Computed values

r2SCAN+rVV10 run on CoTa in P21/m finished: volume = 14 A^3/atom
r2SCAN meta-GGA run on CoLaNi4 in Cmmm finished: volume = 14 A^3/atom
r2SCAN meta-GGA run on Ru3Sc2Sn in Cmmm finished: volume = 16 A^3/atom
r2SCAN+U run on Ca3O14Si4V2 in C2/c finished: volume = 12 A^3/atom
rev-vdW-DF2 run on S7SnY4 in P-3m1, at 1 GPa finished: volume = 24 A^3/atom
r2SCAN meta-GGA run on F4LiNp in C2/c finished: volume = 13 A^3/atom
r2SCAN meta-GGA run on AlSnV4 in Cmmm finished: volume = 15 A^3/atom
rev-vdW-DF2 run on AsSb3Se4Te2 in Pm finished: volume = 29 A^3/atom
GGA-PBEsol run on Ti3Fe2Zn in P4/mmm finished: volume = 13 A^3/atom
r2SCAN meta-GGA run on CaSr2 in Cm finished: volume = 52 A^3/atom
GGA-PBEsol run on Mo2N5TiZr2 in R3m finished: volume = 10 A^3/atom
r2SCAN meta-GGA run on Ba2NiSi3 in P-62m finished: volume = 24 A^3/atom
EAM (force field) run on Ag5Au4 in I4/mmm finished: volume = 17 A^3/atom
SevenNet-0 (machine-learned potential) run on RuCo7 in Pmmm finished: volume = 11 A^3/atom
r2SCAN meta-GGA run on N3Na3W in Cc finished: volume = 15 A^3/atom [experimental value: volume 15.37 Å³/atom (293 K, diffraction)]
r2SCAN meta-GGA run on Al3CHf3 in Fd-3m finished: volume = 16 A^3/atom
r2SCAN meta-GGA run on Al2Au3Ga4 in P-3m1 finished: volume = 18 A^3/atom
BLYP run on CaNiCu4 in P-6m2 finished: volume = 16 A^3/atom
r2SCAN meta-GGA run on InLa3Zn2 in P4/mmm finished: volume = 28 A^3/atom
MACE-MPA-0 (machine-learned potential) run on CdP2 in Pna21, at 2 GPa finished: volume = 23 A^3/atom [experimental value: CdP2 (Pna21) at ambient pressure: volume 23.07 Å³/atom (diffraction)]
GGA-PBEsol run on Cl2HgO2Sr2 in C2/m, (001) plane strained biaxially by -1% finished: volume = 21 A^3/atom
CHGNet 0.3.0 (machine-learned potential) run on ordered HgSe0.75Te0.25 in R3m, (0001) plane strained biaxially by +1% finished: volume = 32 A^3/atom
r2SCAN meta-GGA run on HfNb2B6 in P6/mmm finished: volume = 9 A^3/atom
r2SCAN meta-GGA run on CoNiCu3 in R3m finished: volume = 11 A^3/atom